Calculated properties

Formula & Space group & experiment & Functional & Result \\
\hline
Tl$_{5}$BiO$_{4}$ & P2/m & - & HSE06 hybrid DFT & calculated direct band gap 0.32 eV \\
SrB4O7 & Pmn21 & - & HSE06 hybrid DFT & calculated direct band gap 9.59 eV \\
RbPbBr$_{3}$ & Pnma & - & HSE06 hybrid DFT & calculated direct band gap 3.76 eV \\
Rb$_{2}$KFeF$_{5}$ & P-42$_{1}$m & - & DFT (PBEsol) & calculated direct band gap 0.31 eV \\
AlSeBr & P3m1 & - & r2SCAN+D4 & calculated direct band gap 3.21 eV \\
CuCdBS$_{3}$ & C222$_{1}$ & - & HSEsol & calculated direct band gap 2.83 eV; crystal density 4.62 g/cc; energy relative to competing phases 69 meV/atom \\
BaSrNI & P2/m & - & HSE06 hybrid DFT & calculated direct band gap 2.09 eV \\
CrVCl$_{6}$ & R-3 & - & DFT (PBE) & calculated direct band gap 0.20 eV \\
Rb$_{6}$Na$_{2}$Sb$_{2}$S$_{9}$ & P-3m1 & - & HSE06 hybrid DFT & calculated direct band gap 2.03 eV \\
PbLu$_{2}$Se$_{4}$ & Cmc2$_{1}$ & PbLu2Se4 (orthorhombic, Pnma): density = 7.8206 g/cm³ (calculated from X-ray cell) & HSE06+D3 & calculated direct band gap 2.31 eV; crystal density 8.07 g/cc; energy relative to competing phases -2 meV/atom \\
SnBr$_{2}$ & Pbcn & SnBr2 (Pnma): band gap = 3.4 eV & HSE06 hybrid DFT & calculated direct band gap 2.63 eV \\
CsRbGeF$_{4}$ & Pnma & - & HSE06 hybrid DFT & calculated direct band gap 4.12 eV \\
(C$_{2}$H$_{6}$O)(Cl$_{2}$) & P2/c & - & r2SCAN+D4 & calculated direct band gap 2.52 eV \\
monoclinic KLuW$_{2}$O$_{8}$ & - & - & HSE06 hybrid DFT & calculated direct band gap 5.06 eV \\
PbCdF$_{6}$ & R-3 & - & HSE06 hybrid DFT & calculated direct band gap 4.30 eV \\
LiVMoO$_{6}$ & Cm & - & r2SCAN+U & calculated direct band gap 3.19 eV \\
NaI & Fm-3m & band gap = 5.9 eV (300 K, Tl-activated scintillator) & HSE06 hybrid DFT & calculated direct band gap 4.78 eV \\
HgCrO4 & Cmcm & - & HSE06 hybrid DFT & calculated direct band gap 2.70 eV \\
SrSnGeSe4 & Ama2 & - & r2SCAN+rVV10 & calculated direct band gap 1.62 eV \\
NaTiCl$_{3}$ & Fddd & - & r2SCAN+U+rVV10 & calculated direct band gap 2.21 eV \\
Na$_{6}$H(CN$_{2}$)$_{2}$F & P-3m1 & - & HSE06 hybrid DFT & calculated direct band gap 4.70 eV; crystal density 2.05 g/cc; energy relative to competing phases 59 meV/atom \\
BaCu$_{2}$SnSe$_{4}$ & Ama2 & band gap = 1.72 eV (powder) & DFT (PBE) & calculated direct band gap 0.42 eV \\
TlCuMgTe$_{2}$ & I-4m2 & - & HSE06 hybrid DFT & calculated direct band gap 2.17 eV \\
LaBi2I5 & P21/m & - & HSE06 hybrid DFT & calculated direct band gap 1.72 eV \\